Simulation summary

formula, space group, case, functional, volume [Å³ per atom], measured
Ca3Al2Sb4, Pnnm, -, r²SCAN+rVV10, 28.9, -
discandium carbide, P-3m1, -, HSE06, 18.0, -
MnNbVO6, Cm, -, r²SCAN+U, 12.0, -
La2NiSb, Pnma, +1% uniaxial strain along [001], PBEsol, 26.6, -
Sr2PtAu3Sn4, P-4m2, -, r2SCAN, 24.7, -
CaMg2Au, Cmcm, -, r2SCAN, 23.9, -
silver ditungstate, C2/m, -, r2SCAN, 15.9, Ag2W2O7 (P-1): volume = 13.88 Å³/atom (diffraction)
Tm5Os2Te2, Cmce, -, r²SCAN+rVV10, 24.9, -
MgSiP2O8, C2/m, -, r²SCAN+rVV10, 9.8, -
Ba2BiAlO6, R-3m, -, r2SCAN, 14.2, -
BaWN3, C2/m, -, PET-OMat-S (machine-learned potential), 17.3, -
YScIn2N4, R-3m, +1.6% uniaxial strain along [0001], PBEsol, 12.7, -